Compound, Space group, Case, Theory, Remark, Result, measured
CuPdS2, Pmna, -, r2SCAN, -, CIELAB lightness 68; a* value -1; CIELAB yellow-blue coordinate b* 2; chroma C* 3, -
(11-20) Sc2RuZn3 surface, R-3m, -, r2SCAN+rVV10, -, surface formation energy 1.85 J m⁻², -
Y2RuGe, Amm2, -, r2SCAN, -, number of electrons in occupied 4d states per Y atom 2.0; occupied Y 4d band center relative to the Fermi level -1.88 eV; number of electrons in occupied 4d states per Ru atom 7.5; occupied Ru 4d band center relative to the Fermi level -1.88 eV; number of electrons in occupied 4s states per Ge atom 1.3; occupied Ge 4s band center relative to the Fermi level -8.79 eV, -
CaZr2Pd9, P4/mmm, -, r2SCAN, -, R at λ = 450 nm 61 %; R at λ = 550 nm 62 %; R at λ = 633 nm 59 %; R at λ = 650 nm 58 %, -
SrOsO4, Pbcm, -, r2SCAN, -, EFG tensor eigenvalue Vzz for Sr 6.40 ×10²¹ V/m²; asymmetry parameter of the electric field gradient at Sr 0.71; magnitude of CQ(Sr) 47.2 MHz; frequency of the uppermost Sr NQR line 7.54 MHz, -
TaTe2, C2/m, -, r2SCAN+rVV10, -, "abs. cross section per particle volume (small sphere in water, 400–700 nm) 9.1 μm²/μm³; abs. cross section per particle volume (small sphere in water, 700–1350 nm) 3.7 μm²/μm³", -
SrAg2SnS3Se, P2, -, HSE06, doubtful: it includes the strain energy of another functional's geometry, total-energy difference E − E(ordered P1) -0.046 meV per atom, -
La2Ba2S3OCl2, Pm, -, MACE-MPA-0 (machine-learned potential), without LO-TO splitting, highest Γ-point phonon frequency 393 cm-1, -
InAl2Sb3, Cc, -, r2SCAN+rVV10 and r2SCAN, -, elastic modulus c44 25.5 GPa; elastic modulus c55 25.2 GPa; elastic modulus c66 31.2 GPa; elastic modulus c15 8.3 GPa; elastic modulus c25 -8.2 GPa; elastic modulus c35 0.0 GPa, -
Ni5Cu, P4/mmm, -, r2SCAN, "metallic, and in good metals electrons carry most of the heat", B/G 2.17; longitudinal sound velocity vL 6.03 km s⁻¹; transverse sound velocity 3.22 km s⁻¹; average acoustic velocity 3.60 km s⁻¹; θ_Debye 487 K; lower limit of lattice thermal conductivity 1.4 W/(m·K), -
Mn7(PO4)6, P-1, -, r2SCAN+U shifted to the HSE06 gap, -, static refractive index n(0) 1.87; electronic part of the relative permittivity (εel) 3.51; refractive index n (λ = 589 nm) 2.12; long-wavelength Δn 0.229; optical anisotropy Δn (589 nm) 0.622; optical absorption edge at 1 μm⁻¹ (direct transitions only) 2.04 eV, -
ScCoSn4, I4/mcm, -, r2SCAN, -, N(EF) with SOC 0.42 per eV per atom, -
Ga2Te2Se, Cc, -, r2SCAN+rVV10, -, number of electrons in occupied 4s states per Ga atom 1.1; Ga 4s-band center vs. VBM (occupied states) -7.41 eV; number of electrons in occupied 4p states per Ga atom 1.8; number of electrons in occupied 5s states per Te atom 1.7; Te 5s-band center vs. VBM (occupied states) -11.05 eV; number of electrons in occupied 5p states per Te atom 4.2, -
CoNiCu, Imm2, -, HSE06, doubtful: it relaxed to a cell whose proportions differ from the given one's by over 8%, theoretical E_gap 0.00 eV, -
Sr2NpPuN4, P2/m, -, HSE06, -, theoretical E_gap 0.79 eV, -
Mg2ZnO3, P-6m2, +1% biaxial strain in the (0001) plane, PBEsol, -, V/N 11.3 Å^3/atom, -
La2Rh2AuSi3, Amm2, -, r2SCAN, -, elastic modulus c44 66.0 GPa; elastic modulus c55 74.7 GPa; elastic modulus c66 89.8 GPa, -
MnPdAsO6, C2/c, -, r2SCAN+U, -, Curie temperature TC 49 K; magnetic transition temperature from mean-field theory (MFT) 64 K; Weiss constant θ 64 K; spin wave (SW) bandwidth WSW 15 meV; spin wave stiffness parameter Dsw 35 meV Å²; exchange stiffness parameter 0.62 pJ/m, -
TiGa2Al, I4/mmm, -, r2SCAN, -, average QTAIM atomic volume of Ti 11.6 Å3; average QTAIM atomic volume of Ga 17.8 Å3; average QTAIM atomic volume of Al 14.1 Å3, -
Ti3SiGe, Cmcm, -, optPBE-vdW, -, average DOS within approximately ±0.2 eV of the Fermi level 0.866 states/eV per atom, -
MgTiPt4Zn2, P4/mmm, -, r2SCAN, elastically unstable, elastic modulus c11 300 GPa; elastic modulus c12 100 GPa; elastic modulus c13 129 GPa; elastic modulus c33 327 GPa; elastic modulus c44 82.0 GPa; elastic modulus c66 -9.8 GPa, -
RbPbAlTe3, Cmcm, -, r2SCAN+rVV10, -, shortest Al–Te bond length 2.58 Å; shortest Pb–Te bond length 3.19 Å; shortest Rb–Te bond length 3.69 Å, -
Ti2VZnC, P4/mmm, -, r2SCAN, "With all its spins parallel, the crystal lies 5.6 meV per spin above this order in r2SCAN, which is far more than in the model. So its spins don't follow the model, and none of these values can be relied on", Weiss constant θ 162 K, -
AgAuSe2, C2/m, -, HISS, doubtful: it relaxed to a cell whose proportions differ from the given one's by over 8%, minimum optical phonon frequency ω_min at the Γ point (imaginary modes negative) 40.79 cm-1, -
D022 TaAl3, -, -, r2SCAN, -, magnetic moment 0.00 μB/atom, -
Ba2TiSi2O8(100) (P4bm) on an Er2O2Se(0001) (P-3m1) substrate, -, -, r2SCAN+rVV10 with HSE06 band edges, 4f levels left out, valence-band offset (Ba2TiSi2O8 minus Er2O2Se) -3.35 eV; conduction-band offset (Ba2TiSi2O8 minus Er2O2Se) -0.46 eV, -
PbVO3(OH), Pc, -, r2SCAN+rVV10, -, modulus of rigidity 15 GPa; modulus of elasticity in tension 39 GPa, -
CoSO4, I-4, -, HSE06, -, largest absolute integrated magnetization in any Co atomic sphere 2.55 μ_B, "CoSO4 (β, Pnma): ordered moment = 3.8 μB (for Co, 4.2 K)"
Ni3Sn4(100) (C2/m) on a BaH2(100) (Pnma) substrate, -, -, r2SCAN+rVV10, -, d_min (film–substrate) 1.55 Å, -
Mg3Au, P63cm, -, r2SCAN, -, V/N 19.9 Å^3/atom, Mg3Au (P-3c1): volume = 19.73 Å³/atom (diffraction)
NaSr2ReO6, P21/c, -, r2SCAN + SOC, -, SOC-corrected r2SCAN band gap 2.55 eV, -
CsRbNaBi, P63mc, -, r2SCAN+rVV10, -, number of electrons in occupied 5p states per Cs atom 6.0; Cs 5p-band center vs. VBM (occupied states) -9.61 eV; number of electrons in occupied 4p states per Rb atom 6.0; Rb 4p-band center vs. VBM (occupied states) -12.36 eV; number of electrons in occupied 6s states per Bi atom 1.8; Bi 6s-band center vs. VBM (occupied states) -9.02 eV, -